We ran HSE06 on Bi$_2$MgSe$_4$ (Fd$\bar{3}$m, cubic) and found that its calculated lowest direct bandgap is 2.38 eV, its calculated band-gap energy (incl. SOC) is 1.37 eV and its calculated SOC-corrected minimum direct gap is 1.84 eV.

We ran HSE06 on In₃UBr₇ (P1, #1) and found that its calculated lowest direct bandgap is 2.00 eV.

We ran HSE06 on graţianite (Bi$_2$MnS$_4$) and found that its calculated lowest direct bandgap is 2.10 eV and its calculated band-gap energy (incl. SOC) is 1.31 eV.

We ran HSE06 on PtS$_2$ (platinum disulphide) (R$\bar{3}$m, rhombohedral) and found that its calculated lowest direct bandgap is 2.01 eV, its calculated band-gap energy (incl. SOC) is 1.81 eV and its calculated SOC-corrected minimum direct gap is 2.06 eV. In the lab, PtS2 (P-3m1) shows a band gap of 0.7 eV (powder, quoted from Hulliger).

When Li(NH$_3$)$_2$Br (C2/c, monoclinic) is calculated with HSE06, the calculated lowest direct bandgap is 5.58 eV and the calculated band-gap energy (incl. SOC) is 5.40 eV.

We ran HSE06 on Ag$_2$TiTe$_3$ (C2/m, monoclinic) and found that its calculated lowest direct bandgap is 0.87 eV, its calculated band-gap energy (incl. SOC) is 0.58 eV and its calculated SOC-corrected minimum direct gap is 0.80 eV.

When ordered BaTe$_{0.25}$Se$_{0.75}$ (Pmmm, orthorhombic) is calculated with HSE06, the calculated lowest direct bandgap is 2.55 eV, the calculated band-gap energy (incl. SOC) is 2.35 eV and the calculated SOC-corrected minimum direct gap is 2.35 eV.

When ordered Ba$_{0.75}$Ca$_{0.25}$Se (P4/mmm, tetragonal) is calculated with HSE06, the calculated lowest direct bandgap is 2.71 eV, the calculated band-gap energy (incl. SOC) is 2.56 eV and the calculated SOC-corrected minimum direct gap is 2.56 eV.